Compound & Symmetry & experiment & Method & Result \\
\hline
ScZrN$_2$ & P6$_3$/mmc, no. 194 & - & DFT (PBEsol) & G-modulus 156 GPa; E-modulus 384 GPa \\
α-LiIO$_3$ & - & shear modulus = 22.53 GPa (hexagonal, 298 K, Hill average of measured adiabatic single-crystal elastic constants), Young's modulus = 55 GPa, Poisson's ratio = 0.23, density = 4.502 g/cm³ (305 K), bulk modulus = 33.5 GPa & r2SCAN meta-GGA & G-modulus 23.8 GPa; E-modulus 58.6 GPa; Poisson's coefficient ν 0.23; ρ 4.52 g/cc; B 34.3 GPa; Ranganathan–Ostoja-Starzewski anisotropy index 0.53 \\
Co12CeB6 & No. 166 & - & r2SCAN meta-GGA & G-modulus 126 GPa; E-modulus 319 GPa; Poisson's coefficient ν 0.26; ρ 8.11 g/cc; B 221 GPa; Ranganathan–Ostoja-Starzewski anisotropy index 0.12 \\
SeS & C2, no. 5 & SeS (phase not stated): density = 3.056 g/cm³ (273 K) & r2SCAN+rVV10 & G-modulus 6.9 GPa; E-modulus 17.4 GPa; Poisson's coefficient ν 0.27; ρ 3.40 g/cc; B 12.7 GPa; Ranganathan–Ostoja-Starzewski anisotropy index 3.5 \\
Co$_7$Pt & Fm$\bar{3}$m, no. 225 & - & r2SCAN meta-GGA & G-modulus 100 GPa; E-modulus 259 GPa \\
Ti$_5$C$_4$N & R$\bar{3}$m, no. 166 & - & r2SCAN meta-GGA & G-modulus 206 GPa; E-modulus 492 GPa \\
LaNi$_5$P$_3$ & Cmcm, no. 63 & - & r2SCAN meta-GGA & G-modulus 77.9 GPa; E-modulus 203 GPa; Poisson's coefficient ν 0.30; ρ 7.25 g/cc; B 173 GPa; Ranganathan–Ostoja-Starzewski anisotropy index 0.21 \\
Zn$_8$Hf$_9$N$_{18}$ & P3m1, no. 156 & - & r2SCAN meta-GGA & G-modulus 78 GPa; E-modulus 204 GPa \\
La$_2$Ni$_5$Cu$_5$ & Pmmm, no. 47 & - & r2SCAN meta-GGA & G-modulus 54.8 GPa; E-modulus 144 GPa; Poisson's coefficient ν 0.31; ρ 8.46 g/cc; B 129 GPa; Ranganathan–Ostoja-Starzewski anisotropy index 0.17 \\
Cr$_4$SiSe$_8$ & F$\bar{4}$3m, no. 216 & - & r2SCAN meta-GGA & G-modulus 29.9 GPa; E-modulus 76.1 GPa; Poisson's coefficient ν 0.27; ρ 5.10 g/cc; B 55.9 GPa; Ranganathan–Ostoja-Starzewski anisotropy index 0.09 \\
C36 Laves phase TiCo$_2$ & - & - & r2SCAN meta-GGA & G-modulus 62 GPa \\
LaNi$_4$Sn$_{12}$ & Im$\bar{3}$, no. 204 & - & r2SCAN meta-GGA & G-modulus 31.8 GPa; E-modulus 84.2 GPa; Poisson's coefficient ν 0.33; ρ 7.71 g/cc; B 80.5 GPa; Ranganathan–Ostoja-Starzewski anisotropy index 0.82 \\
HfZrC$_2$ & R$\bar{3}$m, no. 166 & - & r2SCAN meta-GGA & G-modulus 183 GPa; E-modulus 437 GPa \\
Zr$_2$GaAl$_5$ & Pbam, no. 55 & - & r2SCAN meta-GGA & G-modulus 68.7 GPa; E-modulus 171 GPa; Poisson's coefficient ν 0.24; ρ 4.73 g/cc; B 111 GPa; Ranganathan–Ostoja-Starzewski anisotropy index 0.06 \\
FeRhSe2 & P-4m2 & - & r2SCAN+rVV10 & G-modulus 23.0 GPa; E-modulus 58.3 GPa; Poisson's coefficient ν 0.27; ρ 6.57 g/cc; B 35.5 GPa; Ranganathan–Ostoja-Starzewski anisotropy index 2.2 \\
Ni$_4$Ir & I4/mmm, no. 139 & - & r2SCAN meta-GGA & G-modulus 113 GPa; E-modulus 292 GPa \\
Cs$_2$CrO$_4$ & Pnma, no. 62 & density = 4.237 g/cm³ & r2SCAN meta-GGA & G-modulus 12.0 GPa; E-modulus 31.1 GPa; Poisson's coefficient ν 0.30; ρ 4.25 g/cc; B 25.4 GPa; Ranganathan–Ostoja-Starzewski anisotropy index 0.02 \\
LaZnAl$_3$ & I4mm, no. 107 & - & r2SCAN meta-GGA & G-modulus 52.1 GPa; E-modulus 128 GPa; Poisson's coefficient ν 0.22; ρ 4.66 g/cc; B 76.9 GPa; Ranganathan–Ostoja-Starzewski anisotropy index 0.15 \\
AgIr5S8 & F-43m & - & r2SCAN meta-GGA & G-modulus 30.2 GPa; E-modulus 84.3 GPa; Poisson's coefficient ν 0.39; ρ 8.82 g/cc; B 133 GPa; Ranganathan–Ostoja-Starzewski anisotropy index 0.06 \\
K5AgO2Te & P4/mmm & - & r2SCAN+rVV10 & G-modulus 11.7 GPa; E-modulus 30.6 GPa; Poisson's coefficient ν 0.30; ρ 2.92 g/cc; B 25.7 GPa; Ranganathan–Ostoja-Starzewski anisotropy index 0.85 \\
MnAl$_2$ & Cmmm, no. 65 & - & r2SCAN meta-GGA & G-modulus 75.9 GPa; E-modulus 180 GPa; Poisson's coefficient ν 0.18; ρ 4.21 g/cc; B 93.9 GPa; Ranganathan–Ostoja-Starzewski anisotropy index 0.11 \\
In$_2$AlN$_3$ & Cmc2$_1$, no. 36 & - & r2SCAN meta-GGA & G-modulus 77.5 GPa; E-modulus 201 GPa; Poisson's coefficient ν 0.29; ρ 6.08 g/cc; B 162 GPa; Ranganathan–Ostoja-Starzewski anisotropy index 0.05 \\
Hf$_3$Cu$_4$Zn$_2$ & C2/m, no. 12 & - & r2SCAN meta-GGA & G-modulus 36.5 GPa; E-modulus 99.3 GPa; Poisson's coefficient ν 0.36; ρ 11.1 g/cc; B 102 GPa; Ranganathan–Ostoja-Starzewski anisotropy index 3.7 \\
CsTbCdSe3 & Cmcm & density = 5.682 g/cm³ (orthorhombic, 153 K, X-ray density) & r2SCAN+rVV10 & G-modulus 18.2 GPa; E-modulus 44.6 GPa; Poisson's coefficient ν 0.23; ρ 5.70 g/cc; B 25.8 GPa; Ranganathan–Ostoja-Starzewski anisotropy index 0.94 \\
CsKSb & P6$_3$/mmc, no. 194 & - & r2SCAN+rVV10 & G-modulus 11 GPa; E-modulus 28 GPa \\
Ba$_2$IrAuZn$_6$ & Fm$\bar{3}$m, no. 225 & - & r2SCAN meta-GGA & G-modulus 28.5 GPa; E-modulus 75.0 GPa; Poisson's coefficient ν 0.31; ρ 7.42 g/cc; B 67.3 GPa; Ranganathan–Ostoja-Starzewski anisotropy index 7.5 \\
LiAlSi$_7$As$_2$ & C2/m, no. 12 & - & r2SCAN meta-GGA & G-modulus 36 GPa; E-modulus 92 GPa \\
TiAlCa2O5 & No. 9 & - & r2SCAN+U & G-modulus 60.9 GPa; E-modulus 158 GPa; Poisson's coefficient ν 0.30; ρ 3.50 g/cc; B 131 GPa; Ranganathan–Ostoja-Starzewski anisotropy index 0.31 \\
Nb$_4$C$_3$N & R$\bar{3}$m, no. 166 & - & r2SCAN meta-GGA & G-modulus 190 GPa; E-modulus 472 GPa \\
farringtonite Mg$_3$(PO$_4$)$_2$ & - & density = 2.76 g/cm³ (farringtonite), bulk modulus = 81.6 GPa (chopinite (Mg-sarcopside), Mg3(PO4)2-II, powder, 300 K, synchrotron energy-dispersive XRD) & r2SCAN meta-GGA & G-modulus 45.7 GPa; E-modulus 116 GPa; Poisson's coefficient ν 0.26; ρ 2.76 g/cc; B 76.9 GPa; Ranganathan–Ostoja-Starzewski anisotropy index 0.47 \\
SrAcBi$_6$ & P4/mmm, no. 123 & - & r2SCAN+rVV10 & G-modulus 15 GPa; E-modulus 41 GPa \\
YAu5 & F-43m & - & r2SCAN meta-GGA & G-modulus 27.6 GPa; E-modulus 77.3 GPa; Poisson's coefficient ν 0.40; ρ 15.3 g/cc; B 132 GPa; Ranganathan–Ostoja-Starzewski anisotropy index 0.04 \\